Calculated properties

At the r2SCAN level, Mg2Ni2In (space group Immm) shows a volume of 16.4 Å³/atom.
At the r2SCAN level, Pd6PtAu (space group P4/mmm) shows a bulk modulus of 189 GPa.
According to HSE06, LuTaN2 (space group P6_3/mmc) has a calculated band gap of 0.13 eV.
According to r2SCAN, Cu5Au4Al (space group P-1) has an absorption of a small sphere in water (400 to 700 nm) of 27 μm²/μm³ and an absorption of a small sphere in water (700 to 1350 nm) of 1.3 μm²/μm³.
At the r2SCAN level, AlInWO6 (space group P312) (+1% biaxial strain in the (10-10) plane) shows a lattice constant c of 4.407 Å, a density of 7.318 g/cm³, a mean distance to the nearest neighbour of 1.952 Å, a shortest distance from O to its first shell of neighbours of 1.921 Å, a longest distance from O to its first shell of neighbours of 2.153 Å and a strain normal to the (10-10) plane of -0.767 %.
At the r²SCAN's bands fitted to HSE06's (with spin-orbit coupling) level, HgCdTe2 (space group P-4m2) shows a band gap of the bands used, in HSE06 with spin-orbit coupling of 0.45 eV.
At the r²SCAN with HSE06 band edges level, the point defect Tm_Ti in thulium titanate (space group Fd-3m) (remark: 4f levels left out) shows a transition level above valence band (+3/+2) of 0.51 eV and a transition level below conduction band (+3/+2) of 3.90 eV.
At the r²SCAN+rVV10 level, C13H19NO5 (space group P21) shows a mean electron mass of 5.60 m_e.
At the r2SCAN level, Sr2MgIn2 (space group C2/m) shows an interband ε2 (3 eV) of 9.2 and an interband ε2 (5 eV) of 3.8.
At the HSE06 level, the (10-10) surface of IrCo (space group P-3m1) (6.9 Å film) shows a net moment of 1.12 μB/atom.
According to r2SCAN, Zr2SnC MAX phase (space group P63/mmc) has a shear modulus of 86.7 GPa and a Young's modulus of 215 GPa. Experiment gives it a Young's modulus of 178 GPa.
According to PBEsol, NaTmSe2 (space group R-3m) has a volume of 24.6 Å³/atom.
According to r2SCAN, AgIr2S4 (space group Fd-3m) has a states at the Fermi level per eV per atom of its element (Ag 4d) of 0.43, a states at the Fermi level per eV per atom of its element (Ir 5d) of 0.97 and a states at the Fermi level per eV per atom of its element (S 3p) of 0.67.
At the r2SCAN level, CaTaNb2O8 (space group Cmmm) shows a states at the Fermi level of 0.030 per eV per atom.
According to r2SCAN, Ga3BN4 (space group Cm) has an electron mass (along b) of 0.27 m_e, an electron mass (at 15° from the normal to the ab plane) of 0.27 m_e and an electron mass (at 15° from a) of 0.31 m_e.
At the r2SCAN level, LaCu3 (space group Pmmn) shows a unscreened plasma energy of free electrons of 3.61 eV, a least unscreened plasma energy over polarisations of 2.31 eV, a lowest plasmon of 11.01 eV, a plasmonic quality −ε1/ε2 at 633 nm of 0.79, a sunlight absorbed by an opaque piece of 35 % and a daylight through a 10 nm film of 36 %.
According to LAK, thallium selenoiodide (space group P4/mnc) has a lattice constant a of 9.611 Å and a lattice constant c of 10.096 Å. In experiments on it, a = 9.18, c = 9.68 Å.
According to PBEsol+DMFT, Fe3PdO (space group Pm-3m) has a calculated band gap of 0.00 eV.
According to r2SCAN, NaFeVS3 (space group P21/m) has a net moment of 0.00 μB/atom.
At the AM05 level, monoclinic thallium gallium diselenide (remark: it relaxed far from the starting structure) shows an energy of formation of -0.55 eV/atom.
According to r²SCAN+rVV10, K2SnAs2S6 (space group P-3) (evaluated at temperature T = 600 K) has a frequency below which heat is carried (50%) of 37 cm-1 and a frequency below which heat is carried (90%) of 112 cm-1.
According to r²SCAN with HSE06 band edges, the point defect Te_Sb in WSb2O6 (space group P-1) (2i, frac. coords. 0.13 0.57 0.67, growth conditions minimizing the defect's E_form) has a formation energy with Fermi level in mid gap of -0.26 eV.
According to r2SCAN, AgAlSnTe3S (space group P1) has a density of 5.023 g/cm³, a mean distance to the nearest neighbour of 2.499 Å, a lattice constant a of 6.156 Å, a lattice constant b of 6.289 Å, a lattice constant c of 7.104 Å and a mean distance from Te to its 3 nearest neighbours of 2.740 Å.
According to r2SCAN, NiIn3Sn (space group C2/m) has a unscreened plasma energy of free electrons of 5.71 eV, a least unscreened plasma energy over polarisations of 5.51 eV, a lowest plasmon of 12.12 eV, a plasmonic quality −ε1/ε2 at 633 nm of 0.69, a sunlight absorbed by an opaque piece of 25 % and a daylight through a 10 nm film of 15 %.